{"formula": "Au3Cs8", "sg": "Pm-3m", "xc": "DFT (r2SCAN)", "volume [Å³/atom]": 62}
{"formula": "Rb4CrO(CO3)2(HCO3)", "sg": "Pm", "xc": "r2SCAN+U", "energy above competing phases [meV/atom]": 55}
{"formula": "SrBr2O4", "sg": "Fddd", "case": "gap: HSE06, wavelength: 589, thickness: 500", "xc": "an independent-particle absorption spectrum (r2SCAN, shifted to HSE06's gap)", "theoretical height of the onset of absorption above the band gap [eV]": 0.38, "spread of the onset of absorption between polarisations [eV]": 0.16, "absorption coefficient at 589 nm [per μm]": 0.00, "limiting solar efficiency of a film 500 nm thick [%]": 0.7, "refractive index at 589 nm": 1.97, "birefringence at 589 nm": 0.495}
{"formula": "SrBaNa3N", "sg": "P3m1", "xc": "DFT (r2SCAN)", "magnetic moment [μB/atom]": 0.0}
{"formula": "MnNaF3", "sg": "P1", "xc": "hybrid DFT (HSE06)", "largest atomic moment [μB]": 4.26, "magnetisation [T]": 0.58, "lead of parallel spins over the best other order [meV per magnetic atom]": -8}
{"formula": "Th3Ir3Pd2", "sg": "Cmcm", "xc": "DFT (r2SCAN)", "magnetic moment [μB/atom]": 0.0}
{"formula": "body-centered cubic V", "case": "+1% [001] uniaxial strain", "xc": "DFT (PBEsol)", "density of states within about 0.2 eV of the Fermi level [states/eV per atom]": 1.712, "mean Fermi velocity [10⁵ m/s]": 4.078, "Drude plasma energy (mean over directions) [eV]": 8.384, "Drude plasma energy (in the basal plane) [eV]": 8.411, "Drude plasma energy (along c) [eV]": 8.329, "resistivity times mean free path, ρλ (mean over directions) [10⁻¹⁶ Ω m²]": 3.392, "experiment": "unstrained V (Im-3m): plasma energy = 4.92 eV (from infrared Drude fit, optical), plasma energy = 5.29 eV (from infrared Drude fit, optical), plasma energy = 5.16 eV (Drude fit by eye to infrared optical constants)"}
{"formula": "ThBiI7", "sg": "C2/m", "xc": "r2SCAN+rVV10", "density [g/cm³]": 5.51, "energy above competing phases [meV/atom]": 40, "cohesive energy [eV/atom]": 3.08}
{"formula": "IrYbAs", "sg": "P-62m", "xc": "DFT (r2SCAN)", "bulk modulus [GPa]": 139}
{"formula": "GaBPSb", "sg": "P3m1", "xc": "PET-OMAD-S (machine-learned potential)", "lowest optical phonon at the zone centre (negative if imaginary) [cm⁻¹]": 75.79}
{"formula": "WNbTa2C4", "sg": "P3m1", "case": "zirconium replacing tantalum (site 2 of 2), site fraction 1/8", "xc": "DFT (PBE)", "remark": "doubtful: it includes the strain energy of another functional's geometry", "substitution energy [eV]": -0.3}
{"formula": "α-cristobalite SiO2", "xc": "DFT (PBE)", "hole mass (harmonic mean over directions) [m_e]": 1.838}
{"formula": "MnCa2O3", "sg": "C2/m", "case": "double counting: following, kelvin: 600", "xc": "PBEsol+DMFT at 600 K, paramagnetic", "gap of the paramagnet by DMFT [eV]": 4.9, "paramagnet's largest lasting local moment along one axis by DMFT [μB]": 4.9, "largest instantaneous local moment along one axis by DMFT [μB]": 4.88}
{"formula": "Cd3Sr2P", "sg": "P-3m1", "xc": "DFT (r2SCAN)", "volume [Å³/atom]": 30}
{"formula": "MgGeP2", "sg": "P41212", "xc": "hybrid DFT (HSE06)", "theoretical least direct gap [eV]": 2.32, "experiment": "MgGeP2 (sphalerite, F-43m): band gap = 2.0 eV"}
{"formula": "Al3NiPtIr", "sg": "P4mm", "xc": "DFT (PBEsol)", "remark": "without LO-TO splitting", "highest zone-center phonon [cm-1]": 403}
{"formula": "Ac3Po4", "sg": "I-43d", "xc": "DFT (r2SCAN)", "volume [Å³/atom]": 39}
{"formula": "Bi2Hg2LiNa", "sg": "P-3m1", "xc": "DFT (r2SCAN)", "density [g/cm³]": 8.54, "cohesive energy [eV/atom]": 1.57, "states at Fermi level [per eV per atom]": 0.163}
{"formula": "GaCaN", "sg": "P4/nmm", "xc": "phonons alone in PBEsol, at 300 K", "mean free path of electrons at 300 K [nm]": 18.3}
{"formula": "Ga2Ni7O10", "sg": "P-3m1", "xc": "r2SCAN+U", "remark": "the magnetic order is undecided", "magnetic moment [μB/atom]": 0.1}
{"formula": "4H-SiC(11-20) surface", "sg": "P63mc", "xc": "DFT (r2SCAN)", "surface semilocal ionisation energy [eV]": 6.07, "surface semilocal electron affinity [eV]": 3.48, "experiment": "SiC (4H, P63mc): surface electron affinity = 3.8 eV (approximate value); SiC (cubic, F-43m): surface ionisation energy = 7 eV (photoemission threshold)"}
{"formula": "Ta3O7F", "sg": "Cmm2", "xc": "DFT (PBEsol)", "volume [Å³/atom]": 12}
{"formula": "L10 CuAu", "case": "+1.5% biaxial strain parallel to (001)", "xc": "DFT (PBEsol)", "volume [Å³/atom]": 14, "experiment": "unstrained CuAu (P4/mmm): volume = 14.39 Å³/atom (diffraction)"}
{"formula": "Ni2ScLuSb2(11-20) surface", "sg": "R3m", "case": "film 4.3 angstroms in thickness", "xc": "DFT (PBEsol)", "surface energy [J/m2]": 1.4}